Computed values

Within r2SCAN+rVV10, LiPu2Te4Tl (Cm) is found to have a cell volume per atom of 33.1 Å3/atom. Within r2SCAN+D3(BJ), NbS3TeW (P3m1) is found to have a cell volume per atom of 20.3 Å3/atom. Within DFT (r2SCAN), AuBaPtSn2 (P4/nmm) is found to have a cell volume per atom of 25.1 Å3/atom. Within r2SCAN+U, NiV2O6 (P-1) is found to have a cell volume per atom of 10.9 Å3/atom. When it is measured, the volume is 10.88 Å³/atom (diffraction).